DFT results

GGA-PBEsol gives VNbCB [P3m1] (in the VNbCN lattice) a resistivity times mean free path, ρλ (in the basal plane) of 8.088 10⁻¹⁶ Ω m² and a resistivity times mean free path, ρλ (along c) of 10.85 10⁻¹⁶ Ω m².
r2SCAN+U gives Ba₂CrRuO₆ [P-3m1] a theoretical least direct gap of 1.08 eV.
r²SCAN gives PdNiSn₂ [P-3m1] an energy of formation of -0.35 eV per atom.
GGA-PBEsol gives bismuth dioxide [P4₂/mnm] (relaxed from Imma) a volume of 15.4 Å³ per atom. In the lab, BiO2 (P21/m) shows a volume of 23.80 Å³/atom (298 K, diffraction).
PBEsol+U gives MgZnAl4Se8 [F-43m] a hole mass (harmonic mean over directions) of 0.569 m_e.
r²SCAN gives LuRhPb [P-62m] a net moment of 0.00 μB per atom.
r²SCAN predicts that AcNi2Bi2 [P4/nmm] has a density of 11.02 g/cm³, an energy above competing phases of 103 meV/atom, a cohesive energy of 3.89 eV/atom and a states at Fermi level of 0.44 per eV per atom.
GGA-PBE gives TaNbN2 [P-6m2] (on the lattice of TaNbC2) (remark: doubtful) a density of states within about 0.2 eV of the Fermi level of 0.084 states/eV per atom.
r²SCAN gives GdPtCu₃Be [P-6m2] a volume of 15.0 Å³ per atom.
r²SCAN gives Ba₂ScPaO₆ [I4/m] (remark: without LO-TO splitting) a top optical phonon of 756 cm⁻¹.
GGA-PBEsol predicts that wurtzite lithium iodide has a density of 3.495 g/cm³, a mean distance to the nearest neighbour of 2.743 Å, a lattice constant a of 4.496 Å, a lattice constant c of 7.265 Å and a mean distance from the Li site to its 4 nearest neighbours of 2.744 Å. In experiments on LiI (Fm-3m), the density is 4.06 g/cm³ (298 K). In experiments on LiI (P63mc), a = 4.514, c = 7.311 Å (film, X-ray diffraction).
PET-OMAD-S+D3(BJ) (machine-learned potential) predicts that BaMg₂Sb₂ [P-3m1] (+1.6% (0001) biaxial strain) has an energy relative to the unstrained cell of 3.746 meV/atom and a mean in-plane stress, positive in tension of 1.180 GPa.
PET-MAD-S 1.6 (machine-learned potential) gives CaF2-type cobalt disilicide (remark: without LO-TO splitting) a top optical phonon of 305 cm⁻¹.
r²SCAN gives ZrNi₄Cd [R-3m] an energy of formation of -0.27 eV per atom.
r²SCAN predicts that RaPdHg [P-62m] has a net moment of 0.00 μB per atom.
r²SCAN gives La₆Mn₄P₄O₇ [Cm] a density of 5.55 g/cm³, an energy above competing phases of 54 meV/atom and a cohesive energy of 5.85 eV/atom.